First-principles data

Experiment gives ZrB2 (AlB2 type, P6/mmm) at ambient pressure a bulk modulus of 215 GPa.
Q: What does PET-OMAD-S (machine-learned potential) give for AlB2-type ZrB2 (at 2.5 GPa)?
A: The bulk modulus is 227 GPa.

Q: What does r2SCAN+rVV10 give for a (210) slab of lambda-LaBO3?
A: The surface energy is 1.02 J/m².

Task: estimate the r2SCAN result for orthorhombic Ga3BeZr4Hf2 (Amm2).
Answer: density 8.12 g/cm³, energy above competing phases 26 meV/atom, cohesive energy 5.24 eV/atom and states at Fermi level 0.65 per eV per atom

Q: What does PBEsol give for A15 Mo3Ga (Pm-3n)?
A: The phonon-limited resistivity at 300 K is 24.6 μΩ cm.

Task: estimate the r2SCAN+rVV10 result for tetragonal Zn2SSe (P-4m2) (biaxial ε_∥ = -1%, (001) plane).
Answer: calculated smallest direct gap 2.163 eV

Q: What does r2SCAN+rVV10 give for tetragonal AlAuTe2 (I-42d) (without spin polarization)?
A: The density is 6.73 g/cm³ and the cohesive energy is 3.44 eV/atom.

Task: estimate the PBE result for γ-TiAl (P4/mmm) (at 8 GPa).
Answer: lowest optical phonon at the zone centre (negative if imaginary) 286.0 cm⁻¹

In experiments on InN (Fm-3m), the bulk modulus is 170 GPa.
Q: What does PET-OMAD-S (machine-learned potential) give for rocksalt InN?
A: The bulk modulus is 172 GPa.